Simulation summary

crystal  space group  case  method  remark  result  experimental value
Al<sub>17.5</sub>Si<sub>10.4</sub>B<sub>7.2</sub>Mg<sub>4.8</sub>O<sub>55.3</sub>N<sub>4.8</sub> glass  -  -  r2SCAN with HSE06's shift  a learned potential made the glass  calculated Tauc gap 5.915 eV; refractive index at a wavelength of 633 nm 1.624  -
ZnPtPdY  R3m  -  r2SCAN  -  3d-projected electron count per Zn site in the occupied bands 10; occupied Zn 3d band center relative to the Fermi level -7.31 eV  -
SiGe<sub>4</sub>C  P3m1  at 1.5 GPa  LDA  -  wavenumber of the lowest-lying optical phonon at the Brillouin zone centre (negative if imaginary) 66.65 cm⁻¹  -
RuGdO<sub>4</sub>  P-1  -  r2SCAN  -  magnetic moment 0.58 μB/atom  -
ZnSn<sub>2</sub>O<sub>10</sub>P<sub>2</sub>  Fdd2  -  r2SCAN  -  3d-projected electron count per Zn site in the occupied bands 9.9; occupied Zn 3d band center relative to the valence band maximum -4.04 eV; 5s-projected electron count per Sn site in the occupied bands 0.6; occupied Sn 5s band center relative to the valence band maximum -7.24 eV; 5p-projected electron count per Sn site in the occupied bands 0.9; occupied Sn 5p band center relative to the valence band maximum -4.73 eV  -
Cd<sub>3</sub>Ag<sub>2</sub>Cl<sub>8</sub>  C2/m  -  HSE06  -  calculated band gap E<sub>g</sub> 3.87 eV  -
BiRhSb  P2<sub>1</sub>/c  -  r2SCAN  -  Im ε<sub>inter</sub> at ħω = 3 eV 21; Im ε<sub>inter</sub> at ħω = 5 eV 7.6  -
BiAg<sub>2</sub>Y<sub>5</sub>  I4/mcm  -  r2SCAN  -  ε<sub>1</sub> at 633 nm -3.6; imaginary dielectric function ε<sub>2</sub>(633 nm) 12  -
MgAgAu14  P4/mmm  -  r2SCAN  -  reflectance (λ = 450 nm) 42 %; reflectance (λ = 550 nm) 67 %; reflectance (λ = 633 nm) 90 %; reflectance (λ = 650 nm) 91 %  -
BaAc2TiN4  Cmcm  -  r2SCAN  -  Ti-site V<sub>zz</sub> 4.14 ×10²¹ V/m²; Ti quadrupolar asymmetry parameter η<sub>Q</sub> 0.12; absolute value of eQV_zz/h at the titanium nucleus 24.7 MHz; highest-frequency Ti NQR line 5.29 MHz  -
OsSbSe  P21/c  Os vacancy, in the growth that favours it most  r2SCAN with HSE06 band edges  further charges may be stable  formation energy (E<sub>F</sub> = E<sub>g</sub>/2) 2.14 eV  -
K<sub>2</sub>OHCl  P2<sub>1</sub>/m  -  r2SCAN  -  minimum oxygen–hydrogen bond distance d<sub>min</sub> 0.96 Å; minimum potassium–oxygen bond distance d<sub>min</sub> 2.55 Å; minimum hydrogen–chlorine bond distance d<sub>min</sub> 2.91 Å  -
B20 AlPd  -  +2% biaxial strain in the (001) plane  vdW-DF-cx  -  D(E) averaged from about 0.2 eV below to about 0.2 eV above E<sub>F</sub> 0.267 states/eV per atom; strain-induced change in total energy 9.181 meV per atom; average in-plane stress (σ<sub>xx</sub> + σ<sub>yy</sub>)/2 (tensile > 0) 5.051 GPa  -
PbInTlRh  C222<sub>1</sub>  -  r2SCAN  -  calculated band gap E<sub>g</sub> 0.00 eV  -
orthorhombic NiGe  Pnma  -  HSE06  -  mean atomic volume 13.2 Å^3/atom  volume = 13.40 Å³/atom (diffraction)
BaSr2As4  Fdd2  electrons  HSE06 + SOC  -  maximum PF/τ at 300 K with a Seebeck coefficient of at least 100 μV/K in magnitude 4.9 ×10¹⁰ W/(m K² s); maximum PF/τ at 600 K with a Seebeck coefficient of at least 100 μV/K in magnitude 18 ×10¹⁰ W/(m K² s)  -